[CHGNet 0.3.0 (machine-learned potential)] PtCoO2 delafossite: cell volume per atom = 10.7 A^3/atom
[PET-OMAD-S (machine-learned potential)] GaBAs2 in P-4m2: cell volume per atom = 17.8 A^3/atom
[PBE] YScAl2O6 in C2/c: cell volume per atom = 12.0 A^3/atom
[PBE] GaAl2As3 in P3m1: cell volume per atom = 23.7 A^3/atom
[PET-OMat-S (machine-learned potential)] Nb3V in Pmma, (100) surface, 6.4 Å film: surface energy = 2.24 J/m^2
[r2SCAN+rVV10] CLYC (Cs2LiYCl6) in P-3m1: density = 3.29 g/cm^3, formation energy with respect to competing phases = 27 meV/atom, cohesive energy of the solid = 4.05 eV/atom; vs experiment: Cs2LiYCl6 (Fm-3m): density 3.31 g/cm³
[r2SCAN+U] infinite-layer SrFeO2, gap: own, wavelength: 589, thickness: 500: calculated blueshift of the optical absorption onset from the electronic band gap = 0.71 eV, calculated Kane energy EP of the lowest direct interband transition = 2.32 eV, index of refraction n for 589 nm light = 2.43, birefringence (λ = 589 nm) = 0.499
[PBE0@PBE] InAlP2 in P3m1, using the GaAlP2 cell parameters: calculated band-gap energy = 2.68 eV; vs experiment: Al0.5In0.5P (alloy, F-43m): smallest direct gap 2.69 eV (film, 5 K)
[PET-OMat-S (machine-learned potential)] GaIn2As2Sb in I-4m2 (remark: without LO-TO splitting): highest optical phonon frequency at Γ = 218 cm-1
[r2SCAN+rVV10] brucite-type zinc hydroxide: cell volume per atom = 7.9 A^3/atom; vs experiment: Zn(OH)2 (P212121): volume 10.65 Å³/atom (50 K, diffraction)
[PET-OMAD-S (machine-learned potential)] fluorite-type nickel disilicide, pressure: 4 GPa: lowest zone-centre optic mode frequency (negative when imaginary) = 331.0 cm-1
[r2SCAN] Al3GaAs4 in P-43m: calculated band-gap energy = 1.52 eV; vs experiment: Ga0.25Al0.75As (alloy, F-43m): band gap 2.0 eV (300 K, indirect, Schottky barrier photoresponse)
[PBEsol] CuAl3 in R-3m: stiffness matrix element C13 = 85.26 GPa, stiffness matrix element C33 = 157.7 GPa, stiffness matrix element C44 = 53.07 GPa, polycrystalline Poisson's ratio ν (Hill average) = 0.324, longitudinal wave speed cL in a polycrystal = 6.074 km/s, shear sound speed (polycrystalline) = 3.102 km/s
[PBE] NiB2S2 in P-6m2, without spin polarization: rigidity modulus = 93 GPa, Young's modulus (Y) = 228 GPa
[PBEsol] B20 cobalt monosilicide in P213, pressure: 4.5 GPa: longitudinal wave speed cL in a polycrystal = 7.984 km/s, shear sound speed (polycrystalline) = 4.418 km/s, Debye temperature from elastic wave velocities = 672.2 K; vs experiment: CoSi (P213) at ambient pressure: Debye temperature 625 K (single crystal, from elastic constants, from measured low-temperature elastic constants)
[r2SCAN] La3Ge2Br3 in C2/m: formation energy from the elements = -1.64 eV/atom
[r2SCAN] CuAlSi2P4 in Pmn21: net magnetic moment μ = 0.00 μ_B/atom
[r2SCAN] Ca2Pd2H in P4/mmm: formation energy from the elements = -0.64 eV/atom
[HSE06] Be4SbI5 in Pmm2: calculated direct band gap = 2.30 eV
[r2SCAN] MgAg7 in P-6m2: cell volume per atom = 17.4 A^3/atom
[r2SCAN] α-YSF in P4/nmm: density = 4.78 g/cm^3, formation energy with respect to competing phases = -17 meV/atom, cohesive energy of the solid = 6.00 eV/atom; vs experiment: density 4.79 g/cm³ (tetragonal PbFCl type, X-ray density)
[r2SCAN+rVV10] Na2Sc2Sb2O in I4/mmm: calculated band-gap energy = 0.00 eV
[PBEsol] B2AsSb in R3m, +0.75% [0001] uniaxial strain: me* = 0.30 mₑ
[mBJ] MnSiN2 in Pna21, spins ferromagnetic: calculated band-gap energy = 1.74 eV; vs experiment: MnSiN2 (Pna21): band gap 3.5 eV (powder, diffuse reflectance)
[r2SCAN+rVV10] Mn4SiTe2 in I4/mmm: density = 5.17 g/cm^3, cohesive energy of the solid = 3.75 eV/atom
[r2SCAN] K2NaAs in F-43m: density = 2.56 g/cm^3, formation energy with respect to competing phases = 54 meV/atom, cohesive energy of the solid = 1.87 eV/atom
[PBEsol] Al2PAs in P-4m2: stiffness matrix element C13 = 59.95 GPa, stiffness matrix element C33 = 117.6 GPa, stiffness matrix element C44 = 55.24 GPa, polycrystalline Poisson's ratio ν (Hill average) = 0.272, empirically estimated Vickers hardness = 6.453 GPa, longitudinal wave speed cL in a polycrystal = 6.666 km/s
[a calculation of effective masses (r2SCAN on HSE06's structure, without spin-orbit coupling)] defect chalcopyrite cadmium thioaluminate: mean hole effective mass mh* = 2.89 mₑ, electron DOS mass = 0.29 mₑ, electron effective mass in the lightest direction = 0.27 mₑ, maximum directional electron effective mass = 0.37 mₑ, vertical energy gap from the conduction band edge to the next band up = 0.64 eV, hole density-of-states effective mass = 8.19 mₑ
[LDA] Hf2N2S in P-3m1, pressure: 6 GPa: calculated minimum direct band gap = 1.866 eV
[r2SCAN] MnCoAs in Pnma: Fermi velocity (RMS average) = 1.89 10⁵ m/s, ω_p²(majority spin) − ω_p²(minority spin) = 0.2 eV²
[r2SCAN+U] SrMnCrThO6 in P-1: largest local moment = 3.28 Bohr magnetons, magnetisation μ0M = 0.00 T, energy of the lowest non-ferromagnetic order relative to the ferromagnetic state = -25.1 meV per magnetic atom
[Boltzmann equation in r2SCAN] barium orthotitanate (Ba2TiO4) in C2/m, temperature: 300: direction-averaged lattice contribution to the thermal conductivity at 300 K from Boltzmann transport theory at the r2SCAN level = 1.36 W/m·K, minimum principal component of κph(300 K) from the BTE at the r²SCAN level = 1.22 W/m·K, max-to-min anisotropy ratio of the phonon thermal conductivity at 300 K from r²SCAN BTE calculations = 1.30, mean fractional phonon linewidth at T = 300 K from r²SCAN Boltzmann transport calculations = 5.6 %, ratio of coherence conductivity κc to total lattice thermal conductivity κL at 300 K (BTE with the r2SCAN functional) = 26 %